Na3NpSb3Se8 (R-3m) by r2SCAN+rVV10 → field gradient Vzz (Na) -0.15 ×10²¹ V/m², field gradient's asymmetry (Na) 0.19, quadrupole coupling size (Na) 0.376 MHz, highest NQR line (Na) 0.189 MHz, field gradient Vzz (Sb) -2.52 ×10²¹ V/m², field gradient's asymmetry (Sb) 0.54
LaNi2Ga (P63/mmc) by SevenNet-l3i5 (machine-learned potential) → formation energy -0.5 eV per atom
Mg3Ga(111) surface (Pm-3m), 12.4-Å-thick slab by HISS → calculated band gap 0.0 eV
CsLaCuCl6 (C2) by HSE06 → calculated least direct gap 3.10 eV
MgRu2Si2 (P4/mbm) by r2SCAN → bulk modulus 198 GPa
C4H5BrN2O (P-1), at 3 GPa by HSE06+BSE → binding energy of the lowest direct exciton 0.912 eV, refractive index at 589 nm with excitons 1.966
orthorhombic CaBi2Ta2O9, Bi_{Ca}, at the defect's most favorable μ limit by r2SCAN with HSE06 band edges (remark: further charges may be stable) → formation energy with Fermi level in mid gap -0.46 eV
C12H16N2O5S (P-1) by r2SCAN+rVV10 → hole mass (along a) 4.2 m_e
Ge2As2Te5 (P-3m1) by rev-vdW-DF2 → volume 28 Å³ per atom
CuPt-ordered GaAlAs2 (R3m), As vacancy, site 3a at 0 0 0.62, in the growth that favours it most by r2SCAN with HSE06 band edges (remark: further charges may be stable) → formation energy with Fermi level in mid gap 2.94 eV
Cr2O3 (R32) by HSE06 → calculated least direct gap 3.92 eV, density 5.26 g/cm³, energy above competing phases 36 meV/atom; vs lab value: Cr2O3 (corundum, R-3c): smallest direct gap 3.2 eV (film, 300 K, UV-Vis-IR absorption); Cr2O3 (eskolaite, R-3c): density 5.22 g/cm³
Cs2TiF4Cl2 (C2/m), under 2 GPa by LDA → volume 19 Å³ per atom
CaMg2P2 (P-3m1) by r2SCANh (remark: without LO-TO splitting) → highest zone-center phonon 330 cm⁻¹
In3AsS3 (Cm), holes by HSE06 + SOC → highest power factor over relaxation time (300 K) 14 ×10¹⁰ W/(m K² s), highest power factor over relaxation time (600 K) 25 ×10¹⁰ W/(m K² s), highest power factor over relaxation time (900 K) 31 ×10¹⁰ W/(m K² s)
Sn(100) on top of HfSiO4(101) by r2SCAN+rVV10 (remark: this method failed a lab check: a work of adhesion's change between two substrates) → work of separation 0.74 J/m², work of adhesion (at most twice the metal's surface energy) 0.74 J/m², contact angle 75 degrees
CuZnRuO4 (Imma) by r2SCAN → nearest neighbours (Cu–O) 1.95 Å, nearest neighbours (Zn–O) 1.96 Å, nearest neighbours (Ru–O) 2.00 Å
KCaYF6 (P-6) by PBEsol → lowest optical phonon at the zone centre (negative if imaginary) 61.90 cm⁻¹, mean electronic relative permittivity 2.471, long-wavelength refractive index (mean over directions) 1.572, birefringence (extraordinary less ordinary index) 0.027
Mg2ZrTiO6 (C2/m) by r2SCAN → calculated smallest direct gap 2.692 eV
ZnHg7SSe7 (P3m1) by r2SCAN → lowest optical phonon at the zone centre (negative if imaginary) 13.08 cm⁻¹
V3OF11 (P21) by HSE06 → calculated least direct gap 3.57 eV
BaGd2NiO5 (Immm) by r2SCAN+U → magnetic moment 0.0 μB per atom
LaLuV2O8 (I-4m2), -1.6% biaxial strain parallel to (100) by HSE06 → calculated band gap 4.5 eV
C11H8Cl2N2OS (P-1) by r2SCAN + SOC → valence spin splitting 0.00 meV, valence spin splitting coefficient α 0.00 eV Å, conduction spin splitting 0.00 meV, conduction spin splitting coefficient α 0.00 eV Å
BN0.964As0.036 (P63/mmc), random alloy by r2SCAN+rVV10 (remark: The cell didn't keep the structure that is given, since its atoms moved up to 1.1 Å from their sites and the atoms of one kind of site moved 0.17 Å together, so its values are those of a distorted form) → mean lengths of the given structures bonds (B–N) 1.45 Å, mean lengths of the given structures bonds (B–As) 1.96 Å
LaPdAuGe2 (I-4m2) by r2SCAN → states at Fermi level with spin-orbit coupling 0.36 per eV per atom
LaScSe2 (R3m) by r2SCAN → field gradient Vzz (La) -4.07 ×10²¹ V/m², field gradient's asymmetry (La) 0.00, quadrupole coupling size (La) 20.3 MHz, highest NQR line (La) 4.35 MHz, field gradient Vzz (Sc) -0.72 ×10²¹ V/m², field gradient's asymmetry (Sc) 0.00
MgHOF (Pnma) by r2SCAN → lattice constant a 10.06 Å, lattice constant b 3.072 Å, lattice constant c 4.588 Å; vs lab value: a = 10.13, b = 3.072, c = 4.676 Å (diffraction, on the paper's own axes)
Sc2S2Te (Immm) by PET-MAD-S 1.6 (machine-learned potential) → shear modulus (Hill average) 32.48 GPa, Young's modulus (Hill average) 80.86 GPa, Poisson's ratio (Hill average) 0.245, longitudinal speed of sound in a polycrystal 5.106 km/s, transverse speed of sound in a polycrystal 2.968 km/s, elastic Debye temperature 333.7 K
GaAlSb2 (I-42d), Ga on Al's site, in the growth that favours it most by r2SCAN+rVV10 with HSE06 band edges → formation energy with Fermi level at valence band top (charge 0) -0.02 eV, formation energy with Fermi level at valence band top (charge -2) 3.62 eV
ordered ZnTe0.75Se0.25 (P-43m), Li_{Zn} by a hydrogen-like model (on r2SCAN+rVV10's band mass) (remark: a hydrogen-like estimate) → defect's acceptor level, above the valence-band top 0.08 eV, defect's deepest level, from the nearer band edge 0.08 eV
BaRu2O8 (C2/m) by r2SCAN → magnetisation 0.13 T, spin polarisation at Fermi level 100 %
CrP2O8 (C2/c), 600 K by r2SCAN → frequency below which heat is carried in 100 nm grains (50%) 99 cm-1, frequency below which heat is carried in 100 nm grains (90%) 319 cm-1